Calculated properties

CrCu5 in #123 by DFT (r2SCAN) (remark: not the ground state; doubtful; without LO-TO splitting) → highest optical phonon frequency at Γ 280 1/cm
BaNiSn3 in I4mm, -2% biaxial strain in the (001) plane by PET-OMAD-S (machine-learned potential) (remark: without LO-TO splitting) → highest optical phonon frequency at Γ 207 1/cm
C2H3ClCuN in #62 by r²SCAN+rVV10 (remark: has imaginary modes; without LO-TO splitting) → highest optical phonon frequency at Γ 3123 1/cm
C3Ta2Ti in #71, in the HfTa2C3 lattice by DFT (PBEsol) (remark: without LO-TO splitting) → highest optical phonon frequency at Γ 625 1/cm
PRhSe in #198 by DFT (r2SCAN) (remark: without LO-TO splitting) → highest optical phonon frequency at Γ 395 1/cm
Au7PdPt in #162 by EAM (force field) (remark: without LO-TO splitting) → highest optical phonon frequency at Γ 145 1/cm
AlTa8 in #139, +0.5% isotropic strain within the (001) plane by PET-OMAD-S (machine-learned potential) (remark: without LO-TO splitting) → highest optical phonon frequency at Γ 307 1/cm
NbPtSi2 in #129, in the NbNiSi2 lattice by DFT (PBEsol) (remark: without LO-TO splitting) → highest optical phonon frequency at Γ 419 1/cm
IrTa7 in #200 by DFT (PBEsol) (remark: without LO-TO splitting) → highest optical phonon frequency at Γ 242 1/cm
CaP3 in #12 by DFT (r2SCAN) (remark: without LO-TO splitting) → highest optical phonon frequency at Γ 459 1/cm
AgLaY4 in #123 by MACE-MPA-0 (machine-learned potential) (remark: without LO-TO splitting) → highest optical phonon frequency at Γ 117 1/cm
As3Ga3In2Sb2 in #160 by MACE-MPA-0 (machine-learned potential) (remark: without LO-TO splitting) → highest optical phonon frequency at Γ 233 1/cm
CdBe7S5Se3 in P3m1 by DFT (r2SCAN) (remark: without LO-TO splitting) → highest optical phonon frequency at Γ 637 1/cm
NbNi7 in #187 by DFT (PBEsol) (remark: without LO-TO splitting) → highest optical phonon frequency at Γ 290 1/cm
Hf2SSe5Sn in #156, uniaxial strain ∥ [11-20]: +2.4% by r²SCAN+D3(BJ) (remark: without LO-TO splitting) → highest optical phonon frequency at Γ 295 1/cm
rock-salt NSc, -3% isotropic strain within the (110) plane by DFT (PBEsol) (remark: without LO-TO splitting) → highest optical phonon frequency at Γ 406 1/cm [expt.: NSc (Fm-3m): highest zone-centre phonon 340.7 cm⁻¹ (film, spectroscopic ellipsometry)]
HfNi4Si4Ta in #65, under 5 GPa by DFT (PBEsol) (remark: without LO-TO splitting) → highest optical phonon frequency at Γ 568 1/cm
scheelite-type CaMoO4, +1% isotropic strain within the (110) plane by hybrid DFT (HSE06) (remark: without LO-TO splitting) → highest optical phonon frequency at Γ 924 1/cm [expt.: unstrained CaMoO4 (scheelite, I41/a): highest zone-centre phonon 880 cm⁻¹ (powder, Raman)]
CuIrMgZr in #216 by DFT (r2SCAN) (remark: without LO-TO splitting) → highest optical phonon frequency at Γ 289 1/cm
calcite-type BO3Sc by DFT (r2SCAN) (remark: without LO-TO splitting) → highest optical phonon frequency at Γ 1235 1/cm
HTB-F3Fe by r²SCAN+U (remark: without LO-TO splitting) → highest optical phonon frequency at Γ 624 1/cm
Mn(SO4)2 in C2/m by r²SCAN+U+rVV10 (remark: without LO-TO splitting) → highest optical phonon frequency at Γ 1345 1/cm
F4Pd in #43, +2.4% isotropic strain within the (001) plane by r²SCAN+D3(BJ)-ATM (remark: without LO-TO splitting) → highest optical phonon frequency at Γ 667 1/cm
Y5Pd4In in P4/mmm by MACE-MPA-0 (machine-learned potential) (remark: without LO-TO splitting) → highest optical phonon frequency at Γ 142 1/cm